[r2SCAN meta-GGA] Ba3Ag2Al9 [Immm, #71]: C44 = 46.5 GPa, C55 = 32.3 GPa, C66 = 53.9 GPa
[HSE06 hybrid DFT] TiV2Cl6 [C2/m, #12]: largest absolute integrated magnetization in any V atomic sphere = 2.49 Bohr magnetons, largest absolute integrated magnetization in any Ti atomic sphere = 1.53 Bohr magnetons
[r2SCAN meta-GGA] Ba2PdPtGa6 [R-3m, #166]: C11 = 133 GPa, C12 = 48.9 GPa, C13 = 40.5 GPa, C33 = 139 GPa, C44 = 42.9 GPa, C14 = -20.2 GPa
[HSE06 hybrid DFT] Ga3Al3PAs5 [P1, #1], S_As (site 2 of 5), substituted fraction x = 1/10: calculated largest gap near E_F = 1.636 eV, calculated energy of the lowest unoccupied state relative to the highest occupied state = 0.000 eV
[r2SCAN + SOC] La2Pt2O7 [Fd-3m, #227], holes in the valence band (remark: The undoped crystal's own electrons and holes change the coefficient by 10 μV/K or more up to 10¹⁹ per cm³ at 900 K, and the second set's often at heavier doping and lower temperature too. Those values, of which some even have their sign reversed, hang on the gap, and on giving electrons and holes the same relaxation time. r2SCAN usually makes a gap too narrow. HSE06 gives these bands a gap of 2.43 eV; The holes are so heavy that they may hop rather than move in bands, which the calculation assumes): Seebeck coefficient (1e+18 cm⁻³ doping, 600 K) = 858 uV/K, Seebeck coefficient (1e+19 cm⁻³ doping, 600 K) = 661 uV/K, Seebeck coefficient (1e+20 cm⁻³ doping, 600 K) = 463 uV/K, Seebeck coefficient (1e+21 cm⁻³ doping, 600 K) = 264 uV/K
[r2SCAN meta-GGA] Rh4AuIn5 [P4/mmm, #123]: C11 = 210 GPa, C12 = 110 GPa, C13 = 137 GPa, C33 = 167 GPa, C44 = 31.3 GPa, C66 = 64.4 GPa
[AM05] SrAu3Ga2 [P6/mmm, #191]: formation energy per atom = -0.48 eV per atom
[MS2] α-NiS [P63/mmc, #194]: V/N = 14.0 Å³ per atom [measured: volume 13.71 Å³/atom (300 K, diffraction)]
[HSE06 hybrid DFT] amorphous MgAl2O4, Si on Al's site (remark: this method failed its lab check; a learned potential made the glass): standard deviation of the (+1/-1) trap level above E_V among sites = 0.15 eV
[r2SCAN meta-GGA] Ba3Rh4Zn2 [C2/m, #12]: CIE L* = 76, a* value = 3, CIELAB b* (+ yellow, − blue) = 0.00, CIELAB chroma = 3
[r2SCAN meta-GGA] Ti6CTe [R-3m, #166]: optical absorption per unit volume of a small spherical particle in water between 400 and 700 nm = 14 μm²/μm³, optical absorption per unit volume of a small spherical particle in water between 700 and 1350 nm = 4.4 μm²/μm³
[r2SCAN + SOC] C15H26O3S [P1, #1]: energy separation of the spin-split valence bands = 0.00 meV, conduction-electron spin splitting = 0.00 meV
[r2SCAN meta-GGA] KTlBr2 [P4/mmm, #123]: bandgap (r2SCAN, SOC not included) = 2.73 eV
[r2SCAN+D3(BJ)] MgY2Te4 [R-3m, #166], with the lattice vectors of MgBi2Te4: softest optical mode frequency at q = 0 (negative if unstable) = 32.45 cm^-1
[r2SCAN meta-GGA] VAl4O7 [Cmcm], neutral Al vacancy (site 2 of 2), 48-atom cell: net μ_spin per cell = 9 Bohr magnetons, highest spin magnetic moment among all atomic sites = 2.392 Bohr magnetons
[r2SCAN meta-GGA] Na2ZnPt2O6 [C2/m, #12]: centroid of the Na-projected phonon DOS = 195 cm^-1, centroid of the Zn-projected phonon DOS = 180 cm^-1, centroid of the Pt-projected phonon DOS = 200 cm^-1, centroid of the O-projected phonon DOS = 473 cm^-1
[r2SCAN meta-GGA] ScTaO4 [Pnc2, #30]: static dielectric constant ε_0 = 24.3
[r2SCAN meta-GGA] Mg3Pd2In2 [R-3m, #166]: minimum Pd–In interatomic distance = 2.69 Å, minimum Mg–Pd interatomic distance = 2.70 Å, closest Mg–Mg contact distance = 2.92 Å
[HSE06 hybrid DFT] a-O0.5714In0.1429Ga0.1429Zn0.1429, Ni_Zn (remark: this method missed its lab check; a learned potential made the glass; only 3 of 6 sites gave a value): site-to-site standard deviation of the vertical transition level (+2 → +1) relative to the valence band maximum = 0.47 eV
[r2SCAN meta-GGA] PaPu6O12 [R-3]: magnetic moment at the Pa site = 0.08 Bohr magnetons, magnetic moment at the Pu site = 4.21 Bohr magnetons
[optB86b-vdW] MgZrIrIn [F-43m], (110) surface, 9.3 Å film: WF = 3.93 eV
[vdW-DF-C09] MgHgS2 [R-3m, #166], pressurized to 4 GPa: calculated min. direct gap = 1.415 eV
[r2SCAN+rVV10] BaSrPtAl [R3m, #160]: interband imaginary permittivity ε″ at 3 eV = 2.8, interband imaginary permittivity ε″ at 5 eV = 3.3
[DFT-LDA] C18H4F4N4S4 [P-1, #2] (remark: doubtful): effective mass of electrons = 2.88 mₑ
[DFT (PBEsol)] SrPtGe2Si [I4mm, #107]: resistivity–mean free path product in the basal plane = 14.94 10⁻¹⁶ Ω m², ρ_0 × λ (∥ c) = 18.64 10⁻¹⁶ Ω m², isotropic Poisson ratio (VRH) = 0.302, v_L (polycrystal) = 4.448 km s⁻¹, shear sound speed (polycrystalline) = 2.369 km s⁻¹, Θ_D (elastic) = 292.9 K
[r2SCAN meta-GGA] ScPdGa [Pnma]: CIE L* = 75, a* value = 2, CIELAB b* (+ yellow, − blue) = 4, CIELAB chroma = 4
[r2SCAN meta-GGA] ThCr2Si2-type SrCo2Si2 [I4/mmm], (100) surface, 7.8 Å film: N(E) within ~0.2 eV of E_F = 0.497 states/eV per atom
[HSE06 hybrid DFT] LiCa3IrO6 [R-3c]: calculated minimum direct energy gap = 1.48 eV
[r2SCAN+rVV10] SrAg2CuCl6 [P1, #1]: electron effective mass along [1−1−1] = 7.9 mₑ
[PET-OMAD-S (machine-learned potential)] LaTaNbAu2 [I-4m2] (remark: doubtful: the cell is unstable against strain in DFT): elastic stiffness constant C11 = 75.49 GPa, elastic stiffness constant C12 = 166.7 GPa, elastic stiffness constant C13 = 87.03 GPa, elastic stiffness constant C33 = 167.7 GPa, elastic stiffness constant C44 = 47.79 GPa
[r2SCAN+rVV10] Na2PuBr6 [Pnnm, #58]: saturation magnetization = 0.16 T
[r2SCAN with HSE06 band edges] AgCuHgGeS4 [I-4], interstitial H, in the growth that favours it most: formation energy (E_F = E_g/2) = 1.05 eV